Crystal; Space group; Case; Method; Volume [Å3/atom]; lab value
Cu2BaGeSe4; I222; -; r2SCAN; 26; -
tetragonal AgO; -; -; r2SCAN; 13; volume = 13.31 Å³/atom (diffraction)
CsKH2F4; I422; -; PBEsol; 16; -
Ta; Im-3m; -; PBE; 18; volume = 18.06 Å³/atom (diffraction)
Al2Ti4CN; P-3m1; -; PBEsol; 13; -
sphalerite ZnSe; -; -; SCAN; 22; volume = 22.55 Å³/atom (diffraction)
AuLaGe; P6_3mc; -; PET-OMat-S (machine-learned potential); 24; volume = 23.45 Å³/atom (diffraction)
B2 PtSc; Pm-3m; -; r2SCAN; 18; volume = 17.45 Å³/atom (diffraction)
Fe4ThAs2; P4_2/mnm; -; r2SCAN; 16; -
YTlS2; R-3m; -; LDA; 24; -
TlYTe2; R-3m; -; PBEsol; 33; -
AlBN2; R3m; -1.5% biaxial strain in the (0001) plane; PET-OMat-S (machine-learned potential); 8; -